Simulation summary

In experiments on NaI (Fm-3m), the band gap is 5.9 eV (at an uncertain temperature). PBE+D3 gives B1 NaI a calculated minimum vertical gap between the valence and conduction bands of 3.79 eV.

r2SCAN+rVV10 predicts that a hexagonal C(0001)/CeO<sub>2</sub>(111) stack has a minimum interfacial distance of 3.17 Å and an interface dipole Δ of -0.308 eV.

DFT-HSE06 gives SnBiTe<sub>3</sub> [P2<sub>1</sub>/m, no. 11] a calculated electronic band gap of 0.0 eV.

r2SCAN+U predicts that BiCoF6 [P-1] has a logarithmic volume derivative of the magnetic moment of -0.02 and a B of 16.1 GPa.

HSE06+SOC predicts that conduction electrons in BaP<sub>3</sub> [P2<sub>1</sub>/c, no. 14] has a 300 K Seebeck coefficient when doped to 1e+18 carriers per cubic centimeter of -647 uV/K, a 300 K Seebeck coefficient when doped to 1e+19 carriers per cubic centimeter of -450 uV/K, a 300 K Seebeck coefficient when doped to 1e+20 carriers per cubic centimeter of -258 uV/K and a 300 K Seebeck coefficient when doped to 1e+21 carriers per cubic centimeter of -93 uV/K.

r2SCAN+U predicts that La<sub>11</sub>V<sub>12</sub>O<sub>36</sub> [P1, no. 1] has an elastic stiffness constant C<sub>11</sub> of 298 GPa, an elastic stiffness constant C<sub>12</sub> of 116 GPa, an elastic stiffness constant C<sub>13</sub> of 114 GPa, an elastic stiffness constant C<sub>22</sub> of 297 GPa, an elastic stiffness constant C<sub>23</sub> of 125 GPa and an elastic stiffness constant C<sub>33</sub> of 286 GPa.

r2SCAN+SOC predicts that hole-type charge carriers in SmTiO<sub>3</sub>Cl [C2/m, no. 12] has a maximum PF/τ at 300 K of 25 ×10¹⁰ W/(m K² s), a maximum PF/τ at 600 K of 28 ×10¹⁰ W/(m K² s) and a maximum PF/τ at 900 K of 28 ×10¹⁰ W/(m K² s).

DFT-r2SCAN predicts that tin-119 Mössbauer spectra of YNi<sub>2</sub>Sn<sub>2</sub> [P4/nmm, no. 129] has a mean isomer shift δ with respect to CaSnO<sub>3</sub> or SnO<sub>2</sub> of 1.61 mm/s.